Simulation summary

Crystal	Symmetry	System	experiment	Functional	Volume [Å³/atom]
Li$_{2}$MgSnS$_{4}$	Pc	-	-	r2SCAN meta-GGA	22.2
V$_{3}$ZnC	Cmcm	-	-	r2SCAN meta-GGA	11.9
C$_{12}$H$_{2}$Cl$_{2}$N$_{8}$O$_{14}$	P2$_{1}$/c	-	-	r²SCAN+rVV10	11.9
MgHgS2	P3m1	+0.75% uniaxial strain along [1-100]	-	GGA-PBEsol	24.0
LiCdScBr6	P-31c	-	-	r²SCAN+rVV10	27.1
IrSn4	Ccce	-2.4% biaxial strain in the (010) plane	unstrained IrSn4 (I41/acd): volume = 22.66 Å³/atom (diffraction)	GGA-PBEsol	22.1
C$_{10}$H$_{12}$Br$_{2}$CuN$_{4}$O$_{2}$	P$\bar{1}$	external pressure of 4 GPa	C10H12Br2CuN4O2 (P-1) at ambient pressure: volume = 10.84 Å³/atom (123 K, diffraction)	PET-OMat-S+D3(BJ) (machine-learned potential)	8.8
Y$_{2}$Ru$_{4}$Ge$_{2}$AsP	Amm2	-	-	r2SCAN meta-GGA	17.0
Nd2PtO4	Cmce	-	-	r2SCAN meta-GGA	14.6
MgW$_{2}$O$_{7}$	P2$_{1}$/m	-	-	r²SCANh	13.8
Co$_{2}$Pt$_{3}$Ni	P$\bar{3}$m1	-	-	r2SCAN meta-GGA	13.3
KAu$_{5}$	P6/mmm	-	volume = 20.75 Å³/atom (diffraction)	r2SCAN meta-GGA	21.4
Pd$_{2}$TeSe$_{6}$	P$\bar{3}$1m	-	-	r²SCAN+rVV10	21.4
Hg2Mg5S4Se3	R3m	-	-	GGA-PBEsol	24.9
KNaScF$_{5}$	C2/c	-	-	r2SCAN meta-GGA	16.4
ScNi$_{3}$	R$\bar{3}$m	-	-	r2SCAN meta-GGA	12.9
TlMn(SO4)2	P-1	-	-	r²SCAN+U	14.0
Na4SiCN4	C2/m	-	-	r2SCAN meta-GGA	14.3
SrAu	R$\bar{3}$m	-	SrAu (P21/m): volume = 29.10 Å³/atom (diffraction)	HISS+SOC	36.6
Sc2Mg5In	Amm2	-	-	r2SCAN meta-GGA	22.3
CsMg$_{4}$PAs$_{2}$	P4/mmm	external pressure of 3 GPa	-	DFT-LDA	22.8
Ca$_{4}$YTe$_{5}$	I4/mmm	-	-	r²SCAN+rVV10	31.1
MgHgZn$_{2}$Te$_{4}$	I$\bar{4}$2m	-	-	r2SCAN meta-GGA	31.5
Zn$_{2}$VSe$_{4}$	I$\bar{4}$	-	-	SevenNet-l3i5 (machine-learned potential)	24.9